| Formula | Symmetry | System | Functional | Result | measured |
|---|---|---|---|---|---|
| LiSr2CuO4 | P4/mmm | on the lattice of LiSr2AgO4 | DFT-HSE06 | calculated minimum direct band gap 2.216 eV | - |
| Ba<sub>3</sub>Au<sub>2</sub>Hg<sub>2</sub>As<sub>4</sub> | P-3m1, trigonal | - | revPBE0 | calculated minimum direct band gap 0.855 eV | - |
| Hg<sub>3</sub>Se<sub>2</sub>Cl<sub>2</sub> | I2<sub>1</sub>3, cubic | on the lattice of Hg3Te2Cl2 | HISS+SOC | calculated minimum direct band gap 3.347 eV | unstrained Hg3Se2Cl2 (I213): band gap = 3.2 eV |
| 4H-zinc sulphide | - | +5.4% shear strain between [0001] and [1-100] | PBE0 | calculated minimum direct band gap 3.837 eV | unstrained ZnS (4H, P63mc): band gap = 3.85 eV |
| CaHfSi<sub>2</sub>O<sub>7</sub> | C2, monoclinic | - | DD-RSH-CAM | calculated minimum direct band gap 9.065 eV | - |
| Sc<sub>2</sub>GaN<sub>3</sub> | P2/m, monoclinic | on the lattice of Sc2AlN3 | HSEsol | calculated minimum direct band gap 1.570 eV | - |
| MgMoO4 | P21/c | - | r2SCAN+rVV10 | calculated minimum direct band gap 4.866 eV | MgMoO4 (C2/m): optical gap = 4.97 eV (the energy at which the edge's Urbach tails converge, from 100 to 500 K, by optical absorption, on a single crystal) |
| C<sub>10</sub>H<sub>14</sub>MgN<sub>4</sub>O<sub>8</sub> | P-1, triclinic | at 3 GPa | r2SCAN+D3(BJ) | calculated minimum direct band gap 3.458 eV | - |
| lithium aluminum selenide | I-42d, tetragonal | - | GW (G0W0@r2SCAN) | calculated minimum direct band gap 4.586 eV | LiAlSe2 (Pna21): band gap = 3.6 eV (powder, optical band gap) |
| ordered Sn<sub>0.25</sub>Ge<sub>0.75</sub>O<sub>2</sub> | C2/m, monoclinic | +2% uniaxial strain along [100], other dimensions held | DFT-r2SCAN | calculated minimum direct band gap 1.833 eV | - |
| Na<sub>2</sub>InGaS<sub>4</sub> | I-4, tetragonal | on the lattice of Na2InGaSe4 | DFT-HSE06 | calculated minimum direct band gap 2.935 eV | - |
| IrTaO4 | I41md | - | GW (G0W0@HSE06) | calculated minimum direct band gap 2.729 eV | - |
| sodium disulfide | P-1, triclinic | - | DFT-HSE06 | calculated minimum direct band gap 2.993 eV | - |
| SrCuSeF | P4/nmm, tetragonal | +0.75% biaxial strain in the (001) plane | DFT-HSE06 | calculated minimum direct band gap 2.482 eV; median photon energy hν for optical transitions 7.047 eV | SrCuSeF (P4/nmm): optical gap = 2.8 eV (at an unstated temperature, by optical transmission, on a film) |
| NaMnSi2O6 | C2/c | spins alternating (001) planes | DFT-HSE06 | calculated minimum direct band gap 3.160 eV; maximum site-projected spin moment 3.297 Bohr magnetons | - |
| C10H16N2O8Pd | P1 | at 0.5 GPa | DFT-HSE06 | calculated minimum direct band gap 4.385 eV | - |